Calculated properties

MgAl2O4 spinel(100) surface, terminated by half a layer of Mg, with 2 O beneath, from the bulk band edges | r2SCAN | CBM depth below vacuum: 0.58 eV
Y3Mg3Au2Zn (space group P-62m) | r2SCAN | total DOS at the Fermi energy calculated with SOC: 0.63 per eV per atom
Fe11Si5 (space group Pm-3m) | r2SCAN | V/N: 10.6 Å³/atom
Cu2FeInTe4 (space group I-4) | r²SCAN+rVV10 | largest magnetic moment from the spin density integrated over an atomic sphere: 3.48 Bohr magnetons
Hf2Zn2Al (space group P4/mbm) | r2SCAN | Hf-site Vzz: -21.0 ×10²¹ V/m² | hafnium electric field gradient (EFG) asymmetry parameter: 0.47 | modulus of the hafnium nuclear quadrupole coupling e²Qq/h: 1709 MHz | highest zero-field quadrupole resonance frequency of the Hf nuclei: 358 MHz | Zn-site Vzz: -5.10 ×10²¹ V/m² | zinc electric field gradient (EFG) asymmetry parameter: 0.80
La2Zn3AlGe4 (space group P-4m2) | r2SCAN | interband part of Im ε(ω) at a photon energy of 0.5 eV: 43 | interband part of Im ε(ω) at a photon energy of 0.75 eV: 35 | interband part of Im ε(ω) at a photon energy of 1 eV: 31 | interband part of Im ε(ω) at a photon energy of 1.25 eV: 33 | interband part of Im ε(ω) at a photon energy of 1.5 eV: 27 | interband part of Im ε(ω) at a photon energy of 2 eV: 28
AuScTe2 (space group P-42_1m) | r²SCAN+rVV10 | highest phonon frequency ω_max: 234 1/cm | zone-center wavenumber νLO of the highest longitudinal mode: 233 1/cm
junction between AlAsP (P fraction 0.9375) and ZnS, strained to AlAs0.0625P0.9375 (110) | HSE06 with spin–orbit coupling | valence band discontinuity ΔEv (positive if higher in AlAs0.0625P0.9375): 0.646 eV | theoretical band gap Eg of AlAs0.0625P0.9375: 2.21 eV | theoretical band gap Eg of ZnS: 3.14 eV
dolomite-type BaTi(BO3)2, at 300 K | r2SCAN | phonon frequency below which 50% of the heat is carried for a grain size of 100 nm: 162 1/cm | phonon frequency below which 90% of the heat is carried for a grain size of 100 nm: 378 1/cm
half-Heusler ScNiBi (space group F-43m), N on Bi's site | r²SCAN with HSE06 band edges (remark: further charges may be stable) | unpaired electron number in the q = -3 state: 1
R3m BaTiO3(11-20) on a R-3m CaCN2(11-20) substrate | r²SCAN+rVV10 with HSE06 band edges | valence band discontinuity ΔEv (positive if higher in BaTiO3): -1.20 eV | conduction band discontinuity ΔEc (positive if higher in BaTiO3): -2.39 eV
famatinite-type In0.25Ga0.75N, light: 520, lifetime: 1, gap: HSE06, bands: semilocal | HSE06, with r²SCAN's spin-orbit correction | theoretical band-gap energy (Eg) in the PV cell: 2.15 eV [observed: In0.25Ga0.75N (alloy, wurtzite, P63mc): band gap 2.71 eV (film, spectroscopic ellipsometry)]
MgNbPd2 (space group P4/mmm) | r2SCAN | ⟨q_Bader⟩(Mg): 1.56 e | ⟨q_Bader⟩(Nb): 1.00 e | ⟨q_Bader⟩(Pd): -1.28 e
AgIn5Te8 (space group P-42m) | MPB, on r²SCAN+rVV10 with the gap of HSE06 | lower wavelength bound of a waveguide's anomalous-dispersion regime: 1260 nm
MnInCr2O6 (space group P1) | r²SCAN+U | largest magnetic moment from the spin density integrated over an atomic sphere: 3.41 Bohr magnetons
Ni14ZnAl (space group Amm2) | r2SCAN | mean Bader atomic volume of nickel: 11.2 Å³ | mean Bader atomic volume of zinc: 11.2 Å³ | mean Bader atomic volume of aluminum: 5.0 Å³
Ga3AlP4 (space group P-43m), Mg on Al's site | HSE06 | transition level ε(0/-) measured from the VBM: 0.08 eV | transition level ε(0/-) measured down from the CBM: 2.22 eV
NaTa3O8 (space group Ibam), oxygen-site carbon, site 16k at 0.19 0.36 0.3 | r²SCAN with HSE06 band edges (remark: further charges may be stable) | transition level ε(4+/2+) measured from the VBM: 2.79 eV | transition level ε(4+/2+) measured down from the CBM: 1.44 eV | transition level ε(2+/0) measured from the VBM: 2.95 eV | transition level ε(2+/0) measured down from the CBM: 1.29 eV | transition level ε(0/2-) measured from the VBM: 3.14 eV | transition level ε(0/2-) measured down from the CBM: 1.09 eV
CsBe2(BO3)F2 (space group R32), holes | r²SCAN with spin–orbit coupling | S at carrier concentration 1e+18 cm⁻³ and T = 900 K: 830 μV/K | S at carrier concentration 1e+19 cm⁻³ and T = 900 K: 632 μV/K | S at carrier concentration 1e+20 cm⁻³ and T = 900 K: 433 μV/K | S at carrier concentration 1e+21 cm⁻³ and T = 900 K: 237 μV/K
MgHfZr (space group P2/m), 1 + 1 superlattice | PBEsol | formation enthalpy: 0.04 eV atom⁻¹
La5Ru2Bi (space group I4/mcm) | r2SCAN | Drude plasma frequency: 2.07 eV | root-mean-square Fermi velocity: 2.48 ×10⁵ m/s | product of electrical resistivity ρ and carrier mean free path λ: 31.1 ×10⁻¹⁶ Ω m² | smallest principal plasma frequency: 1.85 eV | maximum plasma energy ħω_p: 2.17 eV | product of bulk resistivity and mean free path (ρ0λ) along the optimal axis: 29.5 ×10⁻¹⁶ Ω m²
C12H12Br2CdN2O2 (space group P-1), oxygen-site fluorine | r²SCAN+rVV10 with HSE06 band edges | ZPL energy for hole capture by the 0 charge state: 1.88 eV | reorganisation energy λ for hole capture by a centre of charge 0: 0.39 eV | mean phonon energy of the q → q + 1 hole-capture transition with q = 0: 134 meV | classical hole capture barrier (q = 0): 1.43 eV | emission peak energy for radiative hole capture in charge state 0: 1.49 eV | emission FWHM at room temperature for hole capture in charge state 0: 0.54 eV
Rb2CaPaS4 (space group P2/m) | r²SCAN+rVV10 shifted to the HSE06 gap | RI (long-wavelength limit): 2.06 | high-frequency dielectric constant: 4.22 | refractive index at 589 nm: 2.16 | long-wavelength refractive-index anisotropy: 0.097 | Δn at 589 nm: 0.137 | lowest photon energy with direct absorption coefficient α_dir ≥ 1 μm⁻¹: 2.35 eV
In4GaAl2As7 (space group Cm) | HSE06 | theoretical max. energy gap near EF: 1.060 eV | theoretical electronic gap between occupied and empty levels: 1.060 eV
Sr4BiAs2 (space group I-42d) | r²SCAN+rVV10 | bismuth 6s occupation number per atom: 1.8 | bismuth 6s band centre (filled states only, Fermi level at zero): -9.72 eV | bismuth 6p occupation number per atom: 4.7 | bismuth 6p band centre (filled states only, Fermi level at zero): -0.99 eV | arsenic 4s occupation number per atom: 1.8 | arsenic 4s band centre (filled states only, Fermi level at zero): -9.13 eV
LaGa2Al2 (space group I4/mmm) | r2SCAN | median phonon energy weighted by contribution to the resistivity at 77 K: 12 meV
TlCuPO4 (space group C2/c) | r2SCAN | P–O nearest-neighbor distance: 1.51 Å | Cu–O nearest-neighbor distance: 1.91 Å | Tl–O nearest-neighbor distance: 2.59 Å
HfCo2Ag (space group P4/mmm) | LDA | density of states within about 0.2 eV of the Fermi energy: 0.949 states/eV per atom | average band velocity magnitude at EF: 1.923 10⁵ m/s | spin polarisation of the electronic states near the Fermi level: -75.17 % | largest single-site spin moment (m_max): 0.463 Bohr magnetons
MoMnIrNi (space group Pmmm) | optB86b-vdW (remark: doubtful: it includes the strain energy of another functional's geometry) | formation enthalpy: -0.15 eV atom⁻¹
Zr6Ir7Al16 (space group Fm-3m) | r2SCAN | Zr RMS displacement per axis at 0 K: 0.038 Å | Ir RMS displacement per axis at 0 K: 0.029 Å | Al RMS displacement per axis at 0 K: 0.048 Å
RuCuAl2 (space group Fm-3m) | r2SCAN | stiffness matrix element C44: 115.7 GPa | Poisson's ratio νH in the Hill approximation: 0.345
CaNi5In (space group C2/m), nickel-site silver (6-fold site), 1 in 30 | r2SCAN | density of states within about 0.4 eV of the Fermi energy: 0.832 states/eV per atom | spin polarisation of the electronic states near the Fermi level: -36.31 % | net spin magnetic moment per cell: 7.843 Bohr magnetons | largest single-site spin moment (m_max): 0.478 Bohr magnetons